Q: What does r2SCAN0 give for CeRhIn5 (P4/mmm)?
A: The V/N is 23.4 Å^3/atom.

Q: What does r2SCAN+rVV10 give for KBiSnS3 (P21/m)?
A: The shortest Sn–S bond length is 2.62 angstrom, the shortest Bi–S bond length is 2.80 angstrom and the shortest K–S bond length is 3.16 angstrom.

Q: What does HSE06 + spin-orbit coupling give for hole transport in Sn2AuAs3 (Cc, No. 9)?
A: The max. power factor/τ (T = 300 K) is 5.6 ×10¹⁰ W/(m K² s), the max. power factor/τ (T = 600 K) is 16 ×10¹⁰ W/(m K² s) and the max. power factor/τ (T = 900 K) is 26 ×10¹⁰ W/(m K² s).

Task: estimate the r²SCAN result for CuCoSc2C (P4/mmm, No. 123).
Answer: imaginary part of the interband dielectric function at 3 eV 9.4 and imaginary part of the interband dielectric function at 5 eV 7.9

Task: estimate the r²SCAN result for Ga4PtY (Cmcm, No. 63).
Answer: 44 component of the elastic stiffness tensor in Voigt notation 40.1 GPa, 55 component of the elastic stiffness tensor in Voigt notation 58.9 GPa and 66 component of the elastic stiffness tensor in Voigt notation 39.1 GPa

Q: What does r²SCAN give for ZnAg2Pt5B2 (P4/mbm, No. 127)?
A: The E_form is -0.25 eV per atom.

Q: What does r²SCAN give for In4Y3Ca (R-3m, No. 166) (remark: metallic, and in good metals electrons carry most of the heat)?
A: The Pugh's ratio B/G is 2.18, the compressional wave velocity is 3.89 km s⁻¹, the transverse elastic wave velocity vt is 2.07 km s⁻¹, the Debye-averaged speed of sound is 2.32 km s⁻¹, the θD is 230 K and the amorphous limit of the lattice thermal conductivity is 0.50 W/(m K).

Q: What does PBEsol give for Au3AlSbBi (P21/m, No. 11)?
A: The E_form is -0.14 eV per atom.

Task: estimate the r2SCAN+U result for CuCl2 (I41/a, No. 88).
Answer: max. atomic moment 0.59 μ_B, magnetic polarization J 0.18 T and energy change from FM to the most stable non-FM ordering 3 meV per magnetic atom
Experimentally, CuCl2 (C2/m) has an ordered moment of 0.5 μB (for Cu, at 2 K, by neutron diffraction, on a powder).

Task: estimate the r²SCAN result for Ir2NiMn (I4/mmm, No. 139).
Answer: Mn-site μ_spin magnitude (incl. SOC) 3.34 μ_B and Ni-site μ_spin magnitude (incl. SOC) 0.61 μ_B

Q: What does r²SCAN give for NpHO (R-3m)?
A: The mh* (ab plane) is 7.0 m₀ and the effective hole mass along the crystallographic c axis is 3.5 m₀.

Q: What does r²SCAN give for In4Rh2CaBa (Amm2, No. 38)?
A: The unsigned quadrupole coupling constant (QCC) of Ca is 3.14 MHz and the highest Ca NQR frequency is 0.632 MHz.